Simulation summary

| crystal | symmetry | system | method | remark | result | experiment |
|---|---|---|---|---|---|---|
| ZnNiC4N4 | P42/mcm | n-type conduction | HSE06 with spin–orbit coupling | - | Seebeck coefficient at 900 K and a carrier concentration of 1e+18 cm⁻³ -788 μV/K; Seebeck coefficient at 900 K and a carrier concentration of 1e+19 cm⁻³ -589 μV/K; Seebeck coefficient at 900 K and a carrier concentration of 1e+20 cm⁻³ -391 μV/K; Seebeck coefficient at 900 K and a carrier concentration of 1e+21 cm⁻³ -195 μV/K | - |
| ScSnF7 (scandium tin fluoride) | P21 | - | r2SCAN with spin–orbit coupling | - | spin splitting ΔEVB 1 meV; conduction-band spin splitting Δc 0.00 meV | - |
| Zr2Pd3Zn intermetallic | P4mm | - | r²SCAN | - | number of 4d electrons per zirconium atom in filled states 3.0; EF-referenced center of mass of the occupied Zr 4d partial DOS -2.61 eV; number of 4d electrons per palladium atom in filled states 9.2; EF-referenced center of mass of the occupied Pd 4d partial DOS -3.54 eV; number of 3d electrons per zinc atom in filled states 9.9; EF-referenced center of mass of the occupied Zn 3d partial DOS -7.59 eV | - |
| AcB2O4Br | P-1 | - | r²SCAN | - | me* at 7° from the (100) plane normal 0.62 m0; me* at 6° from b 3.5 m0; me* at 7° from the ab-plane normal 8.9 m0 | - |
| X1-Nd2SiO5 | - | temp. 300 K | r²SCAN | - | median heat-carrier MFP 31 nm; median phonon group velocity (heat-carrying modes) 3.1 km/s; median τph (heat carriers) 8.9 ps | - |
| AcTl3 | Pm-3m | - | r²SCAN | - | number of 6d electrons per actinium atom in filled states 2.3; EF-referenced center of mass of the occupied Ac 6d partial DOS -2.31 eV; number of 5f electrons per actinium atom in filled states 0.4; EF-referenced center of mass of the occupied Ac 5f partial DOS -3.16 eV; number of 6s electrons per thallium atom in filled states 1.4; EF-referenced center of mass of the occupied Tl 6s partial DOS -6.13 eV | - |
| KSe (potassium selenide) | P-62m | - | r2SCAN+D3(BJ)-ATM | - | computed largest spacing between adjacent energy levels near the Fermi level 1.058 eV; computed electronic gap between occupied and empty levels 1.058 eV | - |
| alpha-FeBiO3 | - | - | r²SCAN | - | mean Fe spin magnetic moment including the spin polarization it induces 4.7 Bohr magnetons | - |
| Zr2TiHfO8 (zirconium titanium hafnium oxide) | Imm2 | - | MACE-MPA-0 (machine-learned potential) | - | average volume per atom 12.5 Å3/atom | - |
| Ba2SrSi6 | P6/mmm | - | r²SCAN | - | VLT (10 nm film) 67 %; width of the energy range where the principal components of Re ε differ in sign 0.02 eV; average interband dielectric loss factor ε″ over the 800–2500 nm band 26 | - |
| Zn4P6S18 | C2/m | fluorine-for-sulfur substitution, Wyckoff 8j, x = 0.08, y = 0.35, z = 0.34 | r2SCAN+rVV10 with HSE06 band edges | - | (-1/+1) defect level above the top of the valence band 1.75 eV; (-1/+1) defect level below the bottom of the conduction band 1.02 eV | - |
| ZrTa2C (zirconium tantalum carbide) | Cmmm | - | SG4 | without LO-TO splitting | highest-frequency Γ mode without LO–TO splitting 755 cm-1 | - |
| MgCd2O3 (magnesium cadmium oxide) | P-3m1 | n-type conduction | r2SCAN with spin–orbit coupling | - | Seebeck coefficient at room temperature and a carrier concentration of 1e+18 cm⁻³ -295 μV/K; Seebeck coefficient at room temperature and a carrier concentration of 1e+19 cm⁻³ -122 μV/K; Seebeck coefficient at room temperature and a carrier concentration of 1e+20 cm⁻³ -32 μV/K | - |
| C12H32N2O9 | C2 | - | rVV10 | doubtful | average volume per atom 7.9 Å3/atom | volume 8.25 Å³/atom (120 K, diffraction) |
| Mn2Pd4InSb (manganese palladium indium antimonide) | R-3m | - | r²SCAN | - | elastic modulus c11 205 GPa; elastic modulus c12 111 GPa; elastic modulus c13 90.4 GPa; elastic modulus c33 224 GPa; elastic modulus c44 26.4 GPa; elastic modulus c14 -27.6 GPa | - |
| Au2GeTe | R-3m | - | r²SCAN | - | average volume of gold atoms by Bader partitioning 22.3 Å³; average volume of germanium atoms by Bader partitioning 16.1 Å³; average volume of tellurium atoms by Bader partitioning 25.2 Å³ | - |
| Ba2Zn4AlGe3 (barium zinc aluminum germanide) | P-4m2 | - | r²SCAN | - | average volume per atom 21.6 Å3/atom | - |
| potassium sodalite (Al3K4Si3O12Cl) | - | temp. 300 K | r²SCAN | - | median heat-carrier MFP 23 nm; median phonon group velocity (heat-carrying modes) 3.2 km/s; median τph (heat carriers) 8.7 ps | - |
| Ni2IrTe6 | P-31m | - | r2SCAN+rVV10 | metallic, and in good metals electrons carry most of the heat | B/G 2.06; longitudinal wave velocity 3.21 km/s; shear sound velocity 1.74 km/s; average sound speed v_avg 1.94 km/s; Debye temperature 202 K; κph,min 0.45 W m⁻¹ K⁻¹ | - |
| Ba2Pd2As (barium palladium arsenide) | C2/m | - | r2SCAN+rVV10 | - | imaginary part of the interband dielectric function at 3 eV 8.2; imaginary part of the interband dielectric function at 5 eV 4.6 | - |
| AlB2-type MgB2 | P6/mmm | - | GGA-PBE | - | G_iso 118 GPa; E (polycrystalline average) 280 GPa; isotropic Poisson ratio ν 0.184; C11 423 GPa; C12 59.8 GPa; C13 35.1 GPa | shear modulus 115.6 GPa (polycrystal, 295 K, resonant ultrasound spectroscopy), Young's modulus 273.5 GPa (ceramic, resonant ultrasound spectroscopy), Poisson's ratio 0.181 (ceramic, resonant ultrasound spectroscopy) |
| TiSe(10-10) (P63/mmc) with a HfGe2(001) (Cmcm) overlayer | - | - | r2SCAN+rVV10 | - | work of separation per unit area 1.18 J m⁻²; smallest cross-interface atomic separation 2.48 angstrom; ΔΦ (HfGe2 relative to TiSe) 0.41 eV | - |
| FeRuSi2 (iron ruthenium silicide) | P21 | - | r²SCAN | - | formation energy from the elements -0.45 eV per atom | - |
| ZrPd5Au2 intermetallic | Pbam | - | r²SCAN | - | DOS at the Fermi level 0.29 per eV per atom | - |
| Pd6Ba2GeAs | R-3m | - | r²SCAN | - | a 6.710 angstrom; c-axis lattice parameter 16.75 angstrom; crystallographic density Dx 8.092 g/cm³; average distance from each atom to its closest neighbor 2.618 angstrom; min. internuclear distance 2.450 angstrom | - |
| 3R-TaS2 | R3m | - | r2SCAN+rVV10 | - | maximum sphere-projected spin moment 0.32 Bohr magnetons | - |
| AlCuTeS | Cc | magnesium-for-aluminum substitution, under the most favorable growth conditions for the defect | r2SCAN with HSE06 band edges | - | formation energy with the Fermi level at midgap 0.05 eV | - |
| RbAuF4 | P4/mmm | - | HSE03 | - | computed band gap 0.00 eV | - |
| Hg3Sn3S2Te4 | P4mm | - | MACE-MPA-0 (machine-learned potential) | - | lowest optical phonon frequency at Γ (imaginary shown as negative) -112.5 cm-1 | - |
| ScCu3Al2 intermetallic | P63/mmc | - | r²SCAN | metallic, and in good metals electrons carry most of the heat | B/G 1.72; longitudinal wave velocity 6.15 km/s; shear sound velocity 3.52 km/s; average sound speed v_avg 3.91 km/s; Debye temperature 477 K; κph,min 1.2 W m⁻¹ K⁻¹ | - |
| Nb2CuS5O | P1 | - | GGA-PBEsol | - | average volume per atom 20.6 Å3/atom | - |
| YSbSi2As8Te6 | P3 | interstitial H | r2SCAN+rVV10, against HSE06's band edges | - | donor ionisation energy (EC − ED) 0.91 eV; acceptor level position above Ev 0.58 eV; deepest defect transition level, from the nearer of the VBM and CBM 0.58 eV; formation energy of interstitial H⁺ with the Fermi level at the valence band maximum 0.93 eV | - |